{"compound": "GeSb2I2", "space_group": "R-3m", "system": "temperature: 300, bands: hse06, carriers: holes, doping: 19", "method": "strained cells' stresses (r2SCAN+rVV10)", "longitudinal modulus, as AMSET was given it [GPa]": 35}
{"compound": "rock-salt yttrium monoselenide", "method": "DFT (PBE)", "volume [Å³/atom]": 24, "measured": "volume 23.19 Å³/atom (diffraction)"}
{"compound": "Rh2Pt4GeSi", "space_group": "Cm", "system": "no spin", "method": "r2SCAN meta-GGA", "density [g/cm³]": 15.50, "cohesive energy [eV/atom]": 5.72, "states at Fermi level [per eV per atom]": 0.79}
{"compound": "Na2S2O7 (disodium disulfate)", "space_group": "P1, #1", "method": "DFT (PBEsol)", "theoretical least direct gap [eV]": 5.43}
{"compound": "MgBe2N2", "space_group": "P-3m1", "method": "HSE06 hybrid DFT", "theoretical least direct gap [eV]": 6.55}
{"compound": "Tl2Hg3Te4", "space_group": "C2/c, #15", "method": "r2SCAN meta-GGA", "density [g/cm³]": 8.24, "energy above competing phases [meV/atom]": -5, "cohesive energy [eV/atom]": 1.89}
{"compound": "SrSn2BrF5", "space_group": "P4mm", "method": "HSE06 hybrid DFT", "theoretical least direct gap [eV]": 3.22}
{"compound": "LiPN2", "space_group": "I-42d", "system": "-1% uniaxial strain along [100]", "method": "DFT (PBE)", "remark": "doubtful", "hole mass (harmonic mean over directions) [m_e]": 1.299}